Computed values

Compound & Space group & Case & Theory & Remark & Result & experiment \\
\hline
hexagonal In3Y & P63/mmc & - & MS0 & - & mean atomic volume 24.4 Å³/atom & In3Y (Pm-3m): volume = 24.33 Å³/atom (diffraction) \\
stannite HgCu2SiTe4 & - & - & r2SCAN+rVV10 & - & average Bader charge of Cu 0.21 e; average Bader charge of Hg 0.15 e; average Bader charge of Si 0.79 e; average Bader charge of Te -0.34 e & - \\
In0.6875Ga0.3125As/AlSb on InAs(001) & - & - & HSE06 + spin-orbit coupling & - & conduction band lineup (second layer measured from the first layer) 1.340 eV; valence band lineup (first layer measured from the second layer) -0.126 eV; calculated band gap E_g of the first layer 0.205 eV; calculated band gap E_g of the second layer 1.419 eV & - \\
orthorhombic Al3RhRu2 & Cmmm & - & optB88-vdW & without LO-TO splitting & highest-frequency Γ mode without LO–TO splitting 328 cm^-1 & - \\
monoclinic Ge2Se3 & C2/m & no spin & r2SCAN+rVV10 & - & calculated minimum direct band gap 1.45 eV & - \\
orthorhombic Al4PdIrSc2 & Amm2 & - & r2SCAN & - & reflectance (λ = 450 nm) 46 %; reflectance (λ = 550 nm) 52 %; reflectance (λ = 633 nm) 55 %; reflectance (λ = 650 nm) 56 % & - \\
monoclinic ordered CdSnS1.5Te0.5 & Cm & - & PBEsol & - & spectral reflectance at 589 nm 49.21 %; n(589 nm) 3.756; extinction coefficient k at 589 nm 2.639; n(193 nm) 1.240; extinction coefficient k at 193 nm 1.817 & - \\
monoclinic ZnSrTl2F6 & C2/m & - & r2SCAN shifted to the HSE06 gap & - & static refractive index n(0) 1.73; ε_inf 3.01; n(589 nm) 1.76; optical birefringence (λ → ∞) 0.008; 589 nm birefringence 0.009; Abbe value 35 & - \\
hexagonal FeHf6Te2 & P-62m & - & r2SCAN & - & intraband plasma frequency 3.30 eV; rms band velocity at the Fermi level 4.14 ×10⁵ m/s; bulk resistivity × electron mean free path 19.2 ×10⁻¹⁶ Ω m²; lowest plasma frequency ω_p 1.71 eV; ω_p,max 5.18 eV; ρλ along the most favorable axis 7.97 ×10⁻¹⁶ Ω m² & - \\
Ba3SrAs2N & Immm & - & r2SCAN+rVV10 & - & N(E_F) 0.54 per eV per atom & - \\
monoclinic NpCdTl2Cl8 & P2/m & - & r2SCAN+rVV10 & - & NN Cd–Cl separation 2.43 angstrom; NN Np–Cl separation 2.59 angstrom; NN Tl–Cl separation 3.09 angstrom & - \\
L21 GaMnCo2 & - & - & SCAN & doubtful: it includes the strain energy of another functional's geometry & energy relative to the P4/mmm (form 1) phase -63.49 meV/atom & - \\
orthorhombic Ga3NiY4 & Pmm2 & - & r2SCAN & - & net magnetic moment μ 0.04 μ_B/atom & - \\
cubic ZrRu2Si & Fm-3m & temperature: 300 & Boltzmann equation in r2SCAN & - & lattice thermal conductivity (κ_xx + κ_yy + κ_zz)/3 at 300 K in r2SCAN 16.2 W/mK; 300 K lattice thermal conductivity (LTC) in the lowest-κ direction from r2SCAN Boltzmann transport calculations 16.15 W/mK; ratio of maximum to minimum directional lattice thermal conductivity at 300 K from the Boltzmann transport equation with the r2SCAN functional 1.00; average frequency-normalised phonon linewidth at 300 K (Boltzmann transport, r2SCAN) 0.59 %; ratio of coherence conductivity κ_c to total lattice thermal conductivity κ_L at 300 K (BTE with the r2SCAN functional) 1.19 % & - \\
monoclinic protactinium oxytribromide & C2/m & - & r2SCAN+rVV10 & - & G-modulus 9.5 GPa; modulus of elasticity 24.5 GPa; transverse contraction ratio 0.29; density 5.62 g/cm³; incompressibility K 16.9 GPa; universal anisotropy 4.2 & - \\
cubic In4LaCa & F-43m & - & r2SCAN & - & interband imaginary permittivity ε″ at 0.5 eV 79; interband imaginary permittivity ε″ at 0.75 eV 60; interband imaginary permittivity ε″ at 1 eV 39; interband imaginary permittivity ε″ at 1.25 eV 38; interband imaginary permittivity ε″ at 1.5 eV 32; interband imaginary permittivity ε″ at 2 eV 18 & - \\
rhombohedral WBe2TlF8 & R-3 & - & r2SCAN+U & - & magnetization 0.21 T & - \\
trigonal PdLaSbO6 & P312 & at 300 K & r2SCAN & - & cubic force at classical thermal amplitudes (% of harmonic) 14; 100 × τ_4ph⁻¹/τ_total⁻¹ for heat-carrying modes 4; coherence contribution to lattice thermal conductivity in percent 2 & - \\
langasite-type ZrGa5La3O14 & - & - & r2SCAN & without LO-TO splitting & highest-frequency Γ mode without LO–TO splitting 752 cm^-1 & - \\
tetragonal La2Mg & I4/mmm & at 4.5 GPa & r2SCAN & - & lattice parameter a 3.878 angstrom; c-axis lattice parameter 11.65 angstrom; density 5.729 g/cm³; ⟨d_NN⟩ 3.302 angstrom; minimum first-shell distance around Mg 3.302 angstrom; maximum distance from Mg to its first-shell neighbors 3.302 angstrom & - \\
ZrTiPd2Si2 & R3m & - & PBEsol & doubtful & ε_∞ (isotropic average) 19.81; zero-frequency electronic refractive index (directional average) 4.451 & - \\
orthorhombic Co2Pd3Fe3 & Pmmm & - & SevenNet-0 (machine-learned potential) & doubtful: it relaxed to a cell whose proportions differ from the given one's by over 8% & polycrystalline shear modulus in the Voigt-Reuss-Hill approximation 32.73 GPa; modulus of elasticity (Hill average) 90.09 GPa; VRH Poisson's ratio 0.376; polycrystalline longitudinal elastic wave velocity v_l 4.142 km/s; polycrystalline transverse sound velocity 1.845 km/s; Debye temperature (elastic) 263.2 K & - \\
Fe2TaS3 & P21/m & - & r2SCAN+rVV10 & - & calculated band gap 0.00 eV & - \\
orthorhombic HfPt2Ge & Cmcm & - & r2SCAN & - & asymmetry parameter η of the Hf EFG tensor 0.44; V_zz(Ge) -0.23 ×10²¹ V/m² & - \\
monoclinic RuNa2Br6 & P21/c & - & r2SCAN+rVV10 & - & DOS effective mass m_d* of the conduction band 13 m₀; electron effective density of states (Nc) at 300 K 1.1e+21 cm⁻³; splitting between the lowest CB and the next like-spin CB 0.00 eV; m_h* 7.2 m₀; effective hole mass for density of states calculations 7.2 m₀; VB effective density of states at 300 K 4.9e+20 cm⁻³ & - \\
monoclinic TiTl2I4Cl2 & C2/m & - & r2SCAN+rVV10 & - & heat of formation -1.08 eV per atom & - \\
rhombohedral NbZr3O & R-3m & F(O), 1 in 7 & GAM & - & DOS within ~0.4 eV of E_F 0.845 states/eV per atom & - \\
orthorhombic In2AgBaGe & Imm2 & - & PBEsol & - & density 7.178 g/cm³; ⟨d_NN⟩ 2.900 angstrom; lattice parameter a 4.530 angstrom; b-axis length 4.737 angstrom; c-axis lattice parameter 11.80 angstrom; Ag-site bond length averaged over the 4 nearest neighbours 2.814 angstrom & - \\
rhombohedral Pt2BP7F24 & R3m & - & HSE06+D3 & - & calculated band gap 3.94 eV & - \\
cubic TbNiSb (110)/cubic gallium arsenide (110) interface & - & - & r2SCAN+rVV10 & - & work of separation 1.36 J/m²; shortest film–substrate distance 2.39 angstrom; interface dipole barrier -0.989 eV & - \\
TaNb3Pt & Cmmm & - & r2SCAN & - & mean atomic volume 17.4 Å³/atom & - \\
orthorhombic IrRuO4 & Cmmm & - & r2SCAN & - & net magnetic moment μ 0.00 μ_B/atom & - \\